Calculated properties

crystal & space group & case & method & remark & result & experiment \\
\hline
cubic RuAl & Pm$\bar{3}$m & on the lattice of NiAl & RPBE & - & calculated band gap 0.0 eV & unstrained RuAl (Pm-3m): band gap = 0 eV (metallic, no gap) \\
trigonal LiPdZrTe$_{4}$ & P3m1 & - & r2SCAN+rVV10 & - & net magnetic moment μ 0.0 μ_B/atom & - \\
rhombohedral C & R$\bar{3}$m & -4.5% biaxial strain in the (0001) plane & GFN1-xTB (tight binding) & - & V/N 8 A^3/atom & unstrained C (Fd-3m): volume = 5.67 Å³/atom (293 K, diffraction) \\
orthorhombic Ga$_{2}$AsSeBr & Pmn2$_{1}$ & - & HSE06 & - & V/N 28 A^3/atom & - \\
InBN2 & P-4m2 & - & LDA & doubtful & average high-frequency dielectric constant 7.758; n$_{∞}$ (orientational average) 2.785 & - \\
orthorhombic KTlC$_{4}$ & Cmmm & - & r2SCAN+rVV10 & - & mass per unit volume 4.40 g/cm³; signed distance to the hull of all other phases (positive above) 31 meV atom⁻¹; crystal binding energy relative to isolated atoms 5.73 eV/atom; electronic density of states at the Fermi level N(E$_{F}$) 0.25 per eV per atom & - \\
trigonal Cd$_{2}$OBr$_{2}$ & P3m1 & - & r2SCAN+rVV10 & - & V/N 23 A^3/atom & - \\
rhombohedral MgCN$_{2}$ & R$\bar{3}$m & -1.2% biaxial strain in the (0001) plane & PBEsol & - & V/N 11 A^3/atom & - \\
hexagonal ZrBeSi & P6$_{3}$/mmc & - & PBE & - & formation energy -0.8 eV/atom & - \\
orthorhombic Sr$_{3}$Pt & Cmcm & - & r²SCAN & - & net magnetic moment μ 0.0 μ_B/atom & - \\
cubic Fe$_{3}$Si & Pm$\bar{3}$m & - & PBE & - & formation energy -0.3 eV/atom & Fe3Si (Fm-3m): formation enthalpy = -93.8 kJ/mol (298 K) \\
cubic CaO$_{2}$ & Pa$\bar{3}$ & - & r2SCAN+rVV10 & - & net magnetic moment μ 0.0 μ_B/atom & - \\
CaO·H2O & Pmmn & - & PBE & - & mass per unit volume 2.46 g/cm³; signed distance to the hull of all other phases (positive above) 129 meV atom⁻¹; crystal binding energy relative to isolated atoms 4.29 eV/atom & Ca(OH)2 (P-3m1): cohesive energy = 2097.9 kJ/mol (298.15 K, enthalpy of atomisation at 298 K); Ca(OH)2 (portlandite, P-3m1): density = 2.23 g/cm³ (given as specific gravity) \\
rhombohedral Ni$_{3}$Sc$_{2}$S$_{2}$ & R$\bar{3}$m & - & r²SCAN & - & V/N 15 A^3/atom & - \\
hexagonal VMoN$_{2}$ & P$\bar{6}$m2 & - & PET-OMAD-S (machine-learned potential) & - & formation energy -1.0 eV/atom & - \\
3C-SiC & - & at 4 GPa & GW (G0W0 from PBE) & - & calculated band gap 2.2 eV & SiC (3C, F-43m) at ambient pressure: band gap = 2.3 eV (indirect) \\